DFT results

With r2SCAN+rVV10, we obtain for AgMgGaTe3 in Cm an elastic shear modulus of 14 GPa and a modulus of elasticity of 38 GPa.

With r²SCAN, we obtain for NbCoIr₂ intermetallic in No. 38 an elastic shear modulus of 150 GPa, a modulus of elasticity of 382 GPa, a Poisson ratio of 0.27, a mass density of 15.7 g/cc, a K of 280 GPa and a universal anisotropy index A^U of 0.10.

With r²SCAN, we obtain for Ni12GaSi3 in P4/mmm an elastic shear modulus of 114 GPa, a modulus of elasticity of 294 GPa, a Poisson ratio of 0.29, a mass density of 8.43 g/cc, a K of 230 GPa and a universal anisotropy index A^U of 0.33.

Calculations on CaGaSn in P63/mmc with r²SCAN yield an elastic shear modulus of 33.5 GPa, a modulus of elasticity of 81.3 GPa, a Poisson ratio of 0.21, a mass density of 4.95 g/cc, a K of 45.3 GPa and a universal anisotropy index A^U of 0.26.

With r²SCAN, we obtain for Ti₈C₄N in No. 166 an elastic shear modulus of 120 GPa, a modulus of elasticity of 296 GPa, a Poisson ratio of 0.23, a mass density of 4.68 g/cc, a K of 183 GPa and a universal anisotropy index A^U of 0.32.

Calculations on Y₃IrPd₂ intermetallic in No. 65 with r²SCAN yield an elastic shear modulus of 37.5 GPa, a modulus of elasticity of 101 GPa, a Poisson ratio of 0.34, a mass density of 8.90 g/cc, a K of 108 GPa and a universal anisotropy index A^U of 0.00.

With r2SCAN+U+rVV10, we obtain for aluminum titanium chloride (Al₂TiCl₈) in No. 14 an elastic shear modulus of 6.7 GPa, a modulus of elasticity of 16.9 GPa, a Poisson ratio of 0.26, a mass density of 2.25 g/cc, a K of 11.0 GPa and a universal anisotropy index A^U of 2.0.

Calculations on Y₃Rh₂Ga intermetallic in No. 123 with r²SCAN yield an elastic shear modulus of 33.9 GPa, a modulus of elasticity of 91.1 GPa, a Poisson ratio of 0.34, a mass density of 7.18 g/cc, a K of 95.8 GPa and a universal anisotropy index A^U of 0.24.

Calculations on rock-salt SnS in No. 225 with r²SCAN yield an elastic shear modulus of 33.4 GPa, a modulus of elasticity of 84.2 GPa, a Poisson ratio of 0.26, a mass density of 5.10 g/cc, a K of 58.5 GPa and a universal anisotropy index A^U of 1.6. Experiment gives SnS (Pnma) a shear modulus of 23.11 GPa (polycrystal, 97% dense, ultrasonic speeds), a Young's modulus of 39.6 GPa (ultrasonic pulse echo) and a Poisson's ratio of 0.37 (ultrasonic pulse echo). Experiment gives SnS (alpha) a bulk modulus of 36.6 GPa. Experiment gives SnS (herzenbergite, GeS type, Pnma) a density of 5.197 g/cm³ (298 K, X-ray diffraction).

With r²SCAN, we obtain for ZrGeTe in No. 129 an elastic shear modulus of 34.0 GPa, a modulus of elasticity of 79.0 GPa, a Poisson ratio of 0.16, a mass density of 6.76 g/cc, a K of 21.4 GPa and a universal anisotropy index A^U of 5.5. Measurements on it find a density of 7.66 g/cm³ (tetragonal, X-ray density).

With r²SCAN, we obtain for calcium nickel germanide (CaNiGe) in No. 129 an elastic shear modulus of 37.8 GPa, a modulus of elasticity of 95.3 GPa, a Poisson ratio of 0.26, a mass density of 4.98 g/cc, a K of 65.8 GPa and a universal anisotropy index A^U of 0.30.

Calculations on molybdenum iron germanide (Mo₂Fe₃Ge) in No. 166 with r²SCAN yield an elastic shear modulus of 111 GPa, a modulus of elasticity of 283 GPa, a Poisson ratio of 0.27, a mass density of 9.07 g/cc, a K of 206 GPa and a universal anisotropy index A^U of 0.05.

Calculations on BaCuZn₄ intermetallic in No. 12 with r²SCAN yield an elastic shear modulus of 13.5 GPa, a modulus of elasticity of 36.7 GPa, a Poisson ratio of 0.35, a mass density of 6.29 g/cc and a K of 34.8 GPa.

With r²SCAN, we obtain for Ti₃MoAl₂ intermetallic in No. 164 an elastic shear modulus of 75.6 GPa, a modulus of elasticity of 193 GPa, a Poisson ratio of 0.28, a mass density of 5.10 g/cc, a K of 146 GPa and a universal anisotropy index A^U of 0.88.

Calculations on Al₃BeMn₇CrB₈ in No. 25 with r²SCAN yield an elastic shear modulus of 151 GPa and a modulus of elasticity of 327 GPa.

With r²SCAN, we obtain for IrSiTe in P21/c an elastic shear modulus of 94.1 GPa, a modulus of elasticity of 232 GPa, a Poisson ratio of 0.23, a mass density of 9.90 g/cc, a K of 143 GPa and a universal anisotropy index A^U of 0.36.